crystal  space group  system  experimental value  theory  result
Ni3Ga7  Im-3m  -  -  r2SCAN  EPC constant λ 0.31; relative contribution of the three lowest phonon branches to λ 15 %; Tc 0.00 K; Tc^aniso 0.00 K; phonon-enhanced Sommerfeld coefficient 6.2 mJ/(K² mol of formula units); density of states at the Fermi level for both spins 0.20 per eV per atom
In5NP3As  Imm2  -3% uniaxial strain along [100]  -  r2SCAN  lowest zone-center optical phonon frequency (negative if imaginary) 45.48 1/cm
Y4ZnSe2S  P2/m  -  -  r2SCAN  interband contribution to ε2 at 0.5 eV 43; interband contribution to ε2 at 0.75 eV 25; interband contribution to ε2 at 1 eV 23; interband contribution to ε2 at 1.25 eV 18; interband contribution to ε2 at 1.5 eV 15; interband contribution to ε2 at 2 eV 8.3
MgIr4  I4/m  -  -  r2SCAN  reflectivity (450 nm) 70 %; reflectivity (550 nm) 67 %; reflectivity (633 nm) 67 %; reflectivity (650 nm) 67 %
WRu3  Imm2  -  -  r2SCAN  volume-normalised absorption cross-section of a small spherical particle in water over 400–700 nm 6.7 μm²/μm³; volume-normalised absorption cross-section of a small spherical particle in water over 700–1350 nm 3.0 μm²/μm³
Ca5Ga2Sb6  Pbam  (100) slab, top layer Ca (out of CaGa), then Ga (out of CaGa) and Sb, from the bulk band edges  -  r²SCAN+rVV10  CBM depth below vacuum 2.38 eV
GdNiBi  F-43m  -  -  r2SCAN  distance to the convex hull 4 meV/atom; atomisation energy per atom 4.37 eV atom⁻¹; density 10.32 g/cm3; heat of formation with spin-orbit effects included -0.689 eV atom⁻¹
FeCoNiPt  Pmmm  -  Fe0.25Co0.25Ni0.25Pt0.25 (alloy, Fm-3m): saturation moment per atom = 1.456 μB (50 K, isothermal magnetization curve)  WC  magnetization M 1.38 Bohr magnetons per atom